First-principles data

We ran DFT-PBEsol on Cs4Cu2AuAg (Pmm2) and found that its E_form is 0.15 eV per atom.
We ran r2SCAN+U on La2CoSnO6 (P21/c) and found that its E_form is -2.79 eV per atom.
We ran r2SCAN+U on Co2(SeO3)F2 (Pnma) and found that its E_form is -1.62 eV per atom.
We ran DFT-PBEsol on Y4Rh4PbSi3 (I4mm) and found that its E_form is -0.90 eV per atom.
We ran DFT (r2SCAN) on Pd6Ga2S9 (F222) and found that its E_form is -0.54 eV per atom.
We ran BEEF-vdW on cubic double perovskite Sr2MnTeO6 (remark: not the ground state) and found that its E_form is -2.11 eV per atom.
We ran r2SCAN+U on CaNi4O8 (R-3m) and found that its E_form is -1.27 eV per atom.
We ran DFT (r2SCAN) on Zr4S2Se5Te (P3m1) (remark: doubtful: it includes the strain energy of another functional's geometry) and found that its E_form is -1.56 eV per atom.
We ran r2SCAN+U on rutile VO2 (P42/mnm) and found that its E_form is -2.46 eV per atom. In the lab, it shows a formation enthalpy of -713 kJ/mol (tetragonal).
When Ca2Au3Ga (R-3m) is calculated with DFT (r2SCAN), the E_form is -0.67 eV per atom.
We ran DFT (r2SCAN) on Cu4Zn5Si (C2/m) and found that its E_form is -0.02 eV per atom.
We ran DFT (r2SCAN) on Zr3RhS (Cmcm) and found that its E_form is -1.12 eV per atom.
We ran MS-B86bl on Ga5PBi2Sb2 (R3m) (remark: doubtful: it includes the strain energy of another functional's geometry) and found that its E_form is -0.05 eV per atom.
We ran DFT (r2SCAN) on B2 PdCu (Pm-3m) and found that its E_form is -0.13 eV per atom. When it is measured, the formation enthalpy is -25.3 kJ/mol.
We ran DFT (r2SCAN) on ZnAu2O4 (I41/a) and found that its E_form is -0.56 eV per atom.
When CdSn4Te5 (Immm) is calculated with r2SCAN+rVV10, the E_form is -0.30 eV per atom.